Calculated properties

GGA-PBE gives half-Heusler IrSbZr a net moment of 0.00 μB/atom. GGA-PBEsol predicts that ordered Sn0.25Ge0.75Te [Cm, monoclinic] (remark: doubtful: the gap is so narrow that the bands may be inverted) has a hole mass (harmonic mean over directions) of 0.066 m_e. r²SCAN gives Cs2PbSe2 [Ibam, orthorhombic] a volume of 43.8 Å³/atom. r²SCAN predicts that AlLiO2 [I4_1/amd, tetragonal] has a volume of 7.7 Å³/atom. When AlLiO2 (P41212) is measured, the volume is 10.52 Å³/atom (diffraction). rev-vdW-DF2 predicts that HfClF3 [P21/m] has a volume of 17.2 Å³/atom. HSE06+D3 gives In4Se5 [P3m1, trigonal] a net moment of 0.00 μB/atom. GGA-PBE predicts that Mn2OS [Pmc2_1, orthorhombic] has a density of 4.13 g/cm³, an energy above competing phases of 15 meV/atom and a cohesive energy of 4.50 eV/atom. a learned potential, harmonic, on a structure that the potential relaxed and DFT didn't gives Bi4Nb [P4/mcc, tetragonal] a lowest optical phonon at Γ (negative if imaginary) by a learned potential of 41 cm⁻¹, a highest phonon at Γ without the LO shift by a learned potential of 210 cm⁻¹, a lowest phonon among the waves that double the cell (negative if imaginary) by a learned potential of 21 cm⁻¹, a most imaginary phonon (negative, or 0 if there is none) by a learned potential of 0 cm⁻¹, a top of the phonon spectrum by a learned potential of 214 cm⁻¹ and a mean phonon frequency by a learned potential of 86 cm⁻¹. GGA-PBEsol gives In2AlNAs2 [I-4m2] a lowest optical phonon at the zone centre (negative if imaginary) of 60.06 cm⁻¹. r2SCANh gives GaN5Sc3Y [R3m, rhombohedral] a theoretical band gap of 1.33 eV. r²SCAN gives ilmenite-type CdO3Ti a density of 5.85 g/cm³, an energy above competing phases of -27 meV/atom and a cohesive energy of 5.40 eV/atom. When it is measured, the density is 5.8 g/cm³ (ilmenite). r²SCAN predicts that Ag4Cd2Sr [I4/mmm, tetragonal] has a mean linear thermal expansion at 300 K in the full quasi-harmonic approximation by r2SCAN of 27.9 10⁻⁶/K and a share of the other modes' expansion at 300 K that stiffening modes cancel, by r2SCAN of 0.0 %.